DFT results

DFT-PBEsol run on cubic AlCuTi [F-43m] finished: polycrystalline P-wave velocity = 6.503 km s⁻¹, transverse acoustic velocity vT in polycrystalline form = 3.624 km s⁻¹, Debye temperature from elastic constants = 478.6 K
GFN1-xTB (tight binding) run on face-centered cubic Ti finished: polycrystalline P-wave velocity = 7.367 km s⁻¹, transverse acoustic velocity vT in polycrystalline form = 3.771 km s⁻¹, Debye temperature from elastic constants = 476.9 K [expt.: Ti (P63/mmc): longitudinal speed of sound 6.16 km/s (polycrystal), transverse speed of sound 3.1 km/s (isotropic); Ti (hcp, P63/mmc): Debye temperature 430 K]
PET-OMAD-S (machine-learned potential) run on cubic AlAu2Hf [Fm-3m] finished: polycrystalline P-wave velocity = 3.482 km s⁻¹, transverse acoustic velocity vT in polycrystalline form = 1.202 km s⁻¹, Debye temperature from elastic constants = 156.8 K
DFT-PBEsol run on Ta2TiB6 [R-3m] finished: polycrystalline P-wave velocity = 7.987 km s⁻¹, transverse acoustic velocity vT in polycrystalline form = 4.994 km s⁻¹, Debye temperature from elastic constants = 792.8 K
DFT-PBEsol run on AlBP2 [P3m1], -1% biaxial strain in the (11-20) plane finished: polycrystalline P-wave velocity = 8.906 km s⁻¹, transverse acoustic velocity vT in polycrystalline form = 5.204 km s⁻¹, Debye temperature from elastic constants = 688.8 K
DFT-PBEsol run on cubic Cu3Pt [Pm-3m], at 1.5 gigapascals finished: polycrystalline P-wave velocity = 4.710 km s⁻¹, transverse acoustic velocity vT in polycrystalline form = 2.212 km s⁻¹, Debye temperature from elastic constants = 321.4 K
DFT-PBEsol run on tetragonal ordered Sc0.5In0.5N [P4/mmm], under +5.4% shear between [001] and [110] finished: polycrystalline P-wave velocity = 7.356 km s⁻¹, transverse acoustic velocity vT in polycrystalline form = 4.281 km s⁻¹, Debye temperature from elastic constants = 619.9 K
PET-OMAD-S (machine-learned potential) run on cubic AlAgPtRu [F-43m] finished: polycrystalline P-wave velocity = 4.695 km s⁻¹, transverse acoustic velocity vT in polycrystalline form = 2.091 km s⁻¹, Debye temperature from elastic constants = 287.7 K
DFT-PBEsol run on CuAu-ordered Ga0.5Al0.5As [P-4m2], -0.8% uniaxial deformation along [001] finished: polycrystalline P-wave velocity = 5.299 km s⁻¹, transverse acoustic velocity vT in polycrystalline form = 3.026 km s⁻¹, Debye temperature from elastic constants = 353.5 K
DFT-PBEsol run on Li8Se3S [Pm-3m] finished: polycrystalline P-wave velocity = 5.308 km s⁻¹, transverse acoustic velocity vT in polycrystalline form = 3.272 km s⁻¹, Debye temperature from elastic constants = 418.9 K
PET-OMAD-S (machine-learned potential) run on monoclinic ordered Al0.5In0.5N [Cm] finished: polycrystalline P-wave velocity = 6.872 km s⁻¹, transverse acoustic velocity vT in polycrystalline form = 3.677 km s⁻¹, Debye temperature from elastic constants = 522.5 K
DFT-PBEsol run on 2H-SiC [P63mc], +0.5% biaxial strain in the (10-10) plane finished: polycrystalline P-wave velocity = 12.00 km s⁻¹, transverse acoustic velocity vT in polycrystalline form = 7.591 km s⁻¹, Debye temperature from elastic constants = 1138 K [expt.: unstrained SiC (3C, F-43m): Debye temperature 1200 K; unstrained SiC (phase not stated): longitudinal speed of sound 12.5 km/s (macroscopically isotropic), transverse speed of sound 7.2 km/s (ceramic, armour-grade tile, density 3.155 g/cm3, ultrasonic)]
PET-OMAD-S (machine-learned potential) run on L12 Al3Sc finished: polycrystalline P-wave velocity = 7.310 km s⁻¹, transverse acoustic velocity vT in polycrystalline form = 4.476 km s⁻¹, Debye temperature from elastic constants = 573.7 K
PET-OMat-S (machine-learned potential) run on cubic Li2NaAs [Fm-3m] finished: polycrystalline P-wave velocity = 4.846 km s⁻¹, transverse acoustic velocity vT in polycrystalline form = 2.937 km s⁻¹, Debye temperature from elastic constants = 378.4 K
PET-OMAD-S (machine-learned potential) run on cubic ReSi [P2_13] finished: polycrystalline P-wave velocity = 5.306 km s⁻¹, transverse acoustic velocity vT in polycrystalline form = 2.689 km s⁻¹, Debye temperature from elastic constants = 377.2 K [expt.: Debye temperature 420 K (FeSi type, calorimetric, extrapolated to 0 K)]
DFT-PBEsol run on Nb3Sb [Pm-3n] finished: polycrystalline P-wave velocity = 5.775 km s⁻¹, transverse acoustic velocity vT in polycrystalline form = 3.125 km s⁻¹, Debye temperature from elastic constants = 396.6 K [expt.: Debye temperature 345 K (by calorimetry)]